At the r²SCAN+U level, tavorite Li2FeVP2O8F2 shows a formation energy relative to the convex hull of 0.0 meV per atom and a density ρ of 3.32 g/cm3. According to r2SCAN, AlCuRu2Sc4 (#166) has an Im ε_inter at ħω = 3 eV of 12 and an Im ε_inter at ħω = 5 eV of 9.2. According to r2SCAN, Na3P4 (#167) has a mean atoms-in-molecules (AIM) basin volume for Na of 10.8 Å3 and a mean atoms-in-molecules (AIM) basin volume for P of 32.1 Å3. At the r²SCAN+U level, BiMn6O8(PO4) (F-43m) shows an E_f of -2.07 eV atom⁻¹. At the r2SCAN level, Ga3Cu2Mg4 (#12) shows a volume-normalised absorption cross-section of a small spherical particle in water over 400–700 nm of 11 μm²/μm³ and a volume-normalised absorption cross-section of a small spherical particle in water over 700–1350 nm of 3.4 μm²/μm³. According to r2SCAN, ScBiO3 (#12) has an electron occupation of the 2p subshell per oxygen atom of 5.0 and a centroid of the occupied O 2p PDOS (E_VBM = 0) of -2.61 eV. According to HSE06, BaSb2O4 (C2/m) has a calculated direct band gap of 4.17 eV, a calculated Eg^SOC of 4.06 eV and a calculated spin-orbit-corrected direct band-gap energy of 4.16 eV. At the AM05 level, ZnCuPtBa (#160) shows a mean atomic volume of 22.1 Å³/atom. According to r2SCAN, InGdO3 (#164) (2 + 2 superlattice) has a mean atomic volume of 13.2 Å³/atom. In experiments on InGdO3 (P63cm), the volume is 14.27 Å³/atom (273 K, diffraction). According to r2SCAN, SrBOF3 (#14) (at 300 K) has a v_median of heat carriers along the axis of largest κ of 2.1 km/s and a median phonon scattering time for heat-carrying modes in the direction of best heat conduction of 1.4 ps. According to r²SCAN with HSE06 band edges, a B-on-P antisite defect (BP) in Na3BP2 (#14) (site 4e at 0.45 0.06 0.73) has an unpaired electron count at charge +1 of 1, an unpaired electron count at charge 0 of 2, an unpaired electron count at charge -1 of 1 and an unpaired electron count at charge -2 of 0.00. According to PBEsol, PdPtZr3Hf3 (#146) (1 + 1 superlattice) has an average DOS within approximately ±0.4 eV of the Fermi level of 1.082 states/eV per atom.